## 2H-Se$_{2}$Ta (space group P6$_{3}$/mmc, no. 194), uniaxially strained by +2.4% along [1-100]
r2SCAN+D3(BJ) results
cell volume per atom: 22.6 A^3/atom
expt.: unstrained Se2Ta (P63/mmc): volume 21.58 Å³/atom (diffraction)

## Fr$_{4}$O$_{5}$Te (space group I4, no. 79)
r2SCAN+rVV10 results
electron effective mass m*: 0.36 m0